Simulation summary

cubic MgZn3Se4 [P-43m] by DFT (PBEsol) → mean clamped-ion dielectric constant 6.669, mean coefficient of linear thermal expansion at T = 300 K 6.351 ppm/K, thermodynamic Grüneisen parameter γth at 300 K 0.688, Cp at 300 K 188.48 J/(mol K), entropy (298.15 K) 284.96 J/(mol K), n_avg (long-wavelength limit, mean over directions) 2.583
InAl2PAs2 [I-4m2] by PET-OMAD-S (machine-learned potential) → min. optical phonon freq. at Γ (imag. as negative) 57.99 cm^-1, mean coefficient of linear thermal expansion at T = 300 K 3.535 ppm/K, thermodynamic Grüneisen parameter γth at 300 K 0.454, Cp at 300 K 134.28 J/(mol K), entropy (298.15 K) 179.46 J/(mol K)
SrS2 [I4/mcm], element: Sr by r²SCAN, harmonic → upper bound over lower bound of the lowest forbidden phonon frequency range (DFT-r2SCAN, 1 if there is none) 1.87, zero-point energy (r2SCAN) 34.9 meV atom⁻¹, vibrational entropy S_vib at 298 K (r2SCAN) 96.6 J/(mol K), Cv (r2SCAN, harmonic, T = 298 K) 68.7 J/(mol K), average vibrational frequency of Sr (r2SCAN) 117 cm^-1, one-dimensional root-mean-square displacement of strontium at 298 K from r2SCAN 0.097 Å
hexagonal Th2PtGe2 [P63mc] by PBEsol, quasi-harmonic to first order, at constant pressure → molar heat capacity Cp at 300 K using the PBEsol functional 123.5 J/(mol K)
B1 cesium fluoride (CsF) by DFT (PBE) → mean coefficient of linear thermal expansion at T = 300 K 43.44 ppm/K, thermodynamic Grüneisen parameter γth at 300 K 1.920, Cp at 300 K 52.52 J/(mol K), entropy (298.15 K) 97.12 J/(mol K); vs lab value: linear thermal expansion coefficient 32 10⁻⁶/K (295 K), Grüneisen parameter 1.49 (298.15 K, thermodynamic), heat capacity 51.1 J/(mol K) (298 K), standard entropy 92.8 J/(mol K) (298 K)
cubic B4SbP3 [P-43m] by DFT (PBEsol) → mean coefficient of linear thermal expansion at T = 300 K 3.518 ppm/K, thermodynamic Grüneisen parameter γth at 300 K 0.764, Cp at 300 K 128.08 J/(mol K), entropy (298.15 K) 102.16 J/(mol K)
hexagonal NbAu2 [P6/mmm], element: Au by r²SCAN, harmonic → upper bound over lower bound of the lowest forbidden phonon frequency range (DFT-r2SCAN, 1 if there is none) 1, zero-point energy (r2SCAN) 23.6 meV atom⁻¹, vibrational entropy S_vib at 298 K (r2SCAN) 118.8 J/(mol K), average vibrational frequency of Au (r2SCAN) 119 cm^-1, ⟨F⟩_Au (r²SCAN) 189 N/m
hexagonal Zr9Be8Si4Te3 [P-62m] by PBEsol, harmonic, at constant volume → harmonic Cv(298 K) from PBEsol 485 J/(mol K)
Na2AgI4 [Cm] by PET-MAD, harmonic, at constant volume, on a structure that the potential relaxed and DFT didn't → harmonic phonon heat capacity at 298 K calculated with a machine-learned potential 171.5 J/(mol K)
cubic In4SbP3 [P-43m] by DFT (PBEsol) → mean coefficient of linear thermal expansion at T = 300 K 4.883 ppm/K, thermodynamic Grüneisen parameter γth at 300 K 0.616, Cp at 300 K 185.44 J/(mol K), entropy (298.15 K) 284.48 J/(mol K)
body-centered cubic niobium (Nb) by DFT (PBE) → mean coefficient of linear thermal expansion at T = 300 K 7.760 ppm/K, thermodynamic Grüneisen parameter γth at 300 K 1.785, Cp at 300 K 25.23 J/(mol K), entropy (298.15 K) 36.14 J/(mol K); vs lab value: linear thermal expansion coefficient 7 10⁻⁶/K (at STP), Grüneisen parameter 1.7, heat capacity 5.95 cal/(mol K) (A2, 298 K), standard entropy 36.4 J/(mol K) (bcc, 298.15 K)
trigonal lithium sodium sulfate (NaLiSO4) [P-3] by a learned potential, harmonic, at constant volume, on a structure that the potential relaxed and DFT didn't → harmonic phonon heat capacity at 298 K calculated with a machine-learned potential 116.2 J/(mol K)
galena (PbS) [Fm-3m] by DFT (PBEsol) → mean coefficient of linear thermal expansion at T = 300 K 19.77 ppm/K, thermodynamic Grüneisen parameter γth at 300 K 2.301, Cp at 300 K 50.32 J/(mol K), entropy (298.15 K) 89.58 J/(mol K); vs lab value: linear thermal expansion coefficient 19 10⁻⁶/K (cubic, single crystal), Grüneisen parameter 1.94 (298 K, from measured expansion, compressibility, heat capacity), heat capacity 49.6 J/(mol K) (galena, 273 K), standard entropy 21.84 cal/(mol K) (galena, 298.15 K)
β-lithium metatitanate (Li2TiO3) by r²SCAN+U, harmonic, at constant volume → harmonic isochoric heat capacity at 298 K from r2SCAN with a Hubbard U correction 111.0 J/(mol K); vs lab value: heat capacity 109.9 J/(mol K) (298.15 K)
In3P2As [P3m1] by DFT (PBEsol) → min. optical phonon freq. at Γ (imag. as negative) 42.97 cm^-1, mean coefficient of linear thermal expansion at T = 300 K 4.416 ppm/K, linear thermal expansivity normal to the c-axis at 300 K 4.293 ppm/K, CTE ∥ c at 300 K 4.661 ppm/K, thermodynamic Grüneisen parameter γth at 300 K 0.571, Cp at 300 K 138.54 J/(mol K)
halite (sodium chloride) (NaCl), pressurized to 6 GPa by DFT (PBEsol) → mean coefficient of linear thermal expansion at T = 300 K 18.14 ppm/K, thermodynamic Grüneisen parameter γth at 300 K 1.392, Cp at 300 K 47.42 J/(mol K), entropy (298.15 K) 60.46 J/(mol K); vs lab value: NaCl (Fm-3m) at ambient pressure: linear thermal expansion coefficient 39.5 10⁻⁶/K (283 K), Grüneisen parameter 1.61 (298 K, from expansion), heat capacity 50.8 J/(mol K) (293 K), standard entropy 72.13 J/(mol K) (298.15 K)
orthorhombic LiBaI3 [Cmcm], temperature: 300 by self-consistent phonons (a learned potential corrected by PBEsol, on DFT's structure as the potential relaxed it when warm) → S_vib(300 K) from SCPH with a PBEsol-corrected MLIP 246.5 J/(mol K), temperature above which SCPH gives no imaginary phonon modes (PBEsol-corrected potential) 0.0 K
orthorhombic Nd3Bi7 [Cmmm] by PBEsol, quasi-harmonic to first order, at constant pressure → molar heat capacity Cp at 300 K using the PBEsol functional 259 J/(mol K)
cubic potassium hydride (KH) [Fm-3m] by DFT (PBEsol) (remark: doubtful) → mean coefficient of linear thermal expansion at T = 300 K 36.34 ppm/K, thermodynamic Grüneisen parameter γth at 300 K 1.135, Cp at 300 K 39.18 J/(mol K), entropy (298.15 K) 50.46 J/(mol K); vs lab value: linear thermal expansion coefficient 36 10⁻⁶/K (295 K, quoted from Handbook of Physical Quantities), heat capacity 38 J/(mol K) (298 K)
orthorhombic YbYSn4 [Amm2] by r²SCAN, harmonic, at constant volume → Cv (r2SCAN, harmonic, T = 298 K) 146.4 J/(mol K)
WRu2Al [Fm-3m] by PET-OMAD-S (machine-learned potential) → min. optical phonon freq. at Γ (imag. as negative) 157.5 cm^-1, mean coefficient of linear thermal expansion at T = 300 K 8.263 ppm/K, thermodynamic Grüneisen parameter γth at 300 K 2.339, Cp at 300 K 94.04 J/(mol K), entropy (298.15 K) 124.36 J/(mol K)
tetragonal NaMnFeAs2 [P42/mmc], element: Na by a learned potential, harmonic, at constant volume, on a structure that the potential relaxed and DFT didn't → harmonic phonon heat capacity at 298 K calculated with a machine-learned potential 117.5 J/(mol K)
orthorhombic Pb2AlCl7 [Pmn21] by a learned potential, harmonic, on a structure that the potential relaxed and DFT didn't → MLIP ratio of the top to the bottom of the first phonon gap (1 if gapless) 1.04, MLIP zero-point energy E_ZPE 29.4 meV atom⁻¹, harmonic lattice entropy at 298 K from ML force field phonons 410 J/(mol K)
CuAl2Cl7 [C2] by PET-MAD, harmonic (on a structure that the potential relaxed and DFT didn't) → MLIP ratio of the top to the bottom of the first phonon gap (1 if gapless) 1.31, MLIP zero-point energy E_ZPE 37.7 meV atom⁻¹, harmonic lattice entropy at 298 K from ML force field phonons 352 J/(mol K), harmonic phonon heat capacity at 298 K calculated with a machine-learned potential 223 J/(mol K)
hexagonal MoSb [P-6m2] by PET-OMAD-S (machine-learned potential) → min. optical phonon freq. at Γ (imag. as negative) 237.1 cm^-1, mean coefficient of linear thermal expansion at T = 300 K 6.541 ppm/K, thermodynamic Grüneisen parameter γth at 300 K 1.348, Cp at 300 K 47.10 J/(mol K), entropy (298.15 K) 63.68 J/(mol K)
hexagonal WC [P-6m2] by DFT (PBEsol) → min. optical phonon freq. at Γ (imag. as negative) 590.0 cm^-1, mean coefficient of linear thermal expansion at T = 300 K 3.419 ppm/K, linear thermal expansivity normal to the c-axis at 300 K 3.583 ppm/K, CTE ∥ c at 300 K 3.091 ppm/K, thermodynamic Grüneisen parameter γth at 300 K 1.487, Cp at 300 K 35.16 J/(mol K); vs lab value: linear thermal expansion coefficient 3.84 10⁻⁶/K (295 to 673 K), linear thermal expansion coefficient 5.2 10⁻⁶/K (hexagonal, in the basal plane, 273 to 2673 K), linear thermal expansion coefficient 4.9 10⁻⁶/K (along c), heat capacity 36.09 J/(mol K) (298 K)
orthorhombic BaIrIn4 [Pmma] by PBEsol, quasi-harmonic to first order, at constant pressure, with the electrons' part, if any → molar heat capacity Cp at 300 K using the PBEsol functional 150.6 J/(mol K)
trigonal ThRu2P2 [P-3m1] by PBEsol, quasi-harmonic to first order, at constant pressure, with the electrons' part, if any → molar heat capacity Cp at 300 K using the PBEsol functional 115.0 J/(mol K)
tetragonal cadmium sulfate (CdSO4) [I-4] by DFT (PBEsol) → min. optical phonon freq. at Γ (imag. as negative) 69.67 cm^-1, Cp at 300 K 101.58 J/(mol K), entropy (298.15 K) 148.32 J/(mol K); vs lab value: CdSO4 (Pmn21): heat capacity 99.6 J/(mol K) (298.15 K, calorimetry); CdSO4 (rhomb, Pmn21): standard entropy 123.1 J/(mol K) (298 K)
rock-salt YS [Fm-3m] by DFT (LDA) → mean coefficient of linear thermal expansion at T = 300 K 10.01 ppm/K, thermodynamic Grüneisen parameter γth at 300 K 1.742, Cp at 300 K 46.64 J/(mol K), entropy (298.15 K) 58.14 J/(mol K)
zincblende boron arsenide (BAs) by PET-OMAD-S (machine-learned potential) → mean coefficient of linear thermal expansion at T = 300 K 3.868 ppm/K, thermodynamic Grüneisen parameter γth at 300 K 0.736, Cp at 300 K 34.80 J/(mol K), entropy (298.15 K) 33.14 J/(mol K); vs lab value: linear thermal expansion coefficient 3.85 10⁻⁶/K (zinc blende, 298 K, temperature-dependent X-ray diffraction), Grüneisen parameter 0.82 (cubic), heat capacity 31.4 J/(mol K) (zincblende, 300 K), standard entropy 31.5 J/(mol K) (298 K)
rocksalt lead selenide (PbSe) by DFT (PBEsol) → mean coefficient of linear thermal expansion at T = 300 K 18.21 ppm/K, thermodynamic Grüneisen parameter γth at 300 K 2.051, Cp at 300 K 50.76 J/(mol K), entropy (298.15 K) 100.46 J/(mol K); vs lab value: linear thermal expansion coefficient 19.4 10⁻⁶/K (295 K), Grüneisen parameter 1.65 (NaCl type), heat capacity 50.2 J/(mol K) (298.15 K, evaluated compilation), standard entropy 102.5 J/(mol K) (298.15 K, evaluated compilation)